DFT results

cubic SrF2 [Fm-3m] was studied in r2SCAN meta-GGA, where its elastic constant C33 equals 128 GPa, its elastic constant C44 equals 32.9 GPa and its elastic constant C66 equals 32.9 GPa. As measured, SrF2 (Fm-3m) has a C44 of 29.93 GPa (300 K, ultrasonic pulse-echo).
A Va_Bi⁰ center in trigonal Bi4As2S3 [No. 164] was studied in r2SCAN+rVV10, where its change of the net moment by a vacancy equals 0.00 μB.
A Cr_Mg center in monoclinic VMgBiO5 [No. 14] (in the growth that favours it most) was studied in r2SCAN with HSE06 band edges (remark: further charges may be stable), where its formation energy with Fermi level at valence band top (charge +4) equals -3.81 eV, its formation energy with Fermi level at valence band top (charge +3) equals -3.90 eV, its formation energy with Fermi level at valence band top (charge +2) equals -3.52 eV, its formation energy with Fermi level at valence band top (charge +1) equals -2.53 eV and its formation energy with Fermi level at valence band top (charge 0) equals 1.05 eV.
Within PET-MAD-S 1.6 (machine-learned potential), orthorhombic ordered In0.8Al0.2As [No. 44] is found to have a bulk modulus of 58 GPa.